The element chromium has a first ionization potential of 6.77 eV.

In the gas phase, Bk has a first ionization potential of 6.20 eV as a free atom.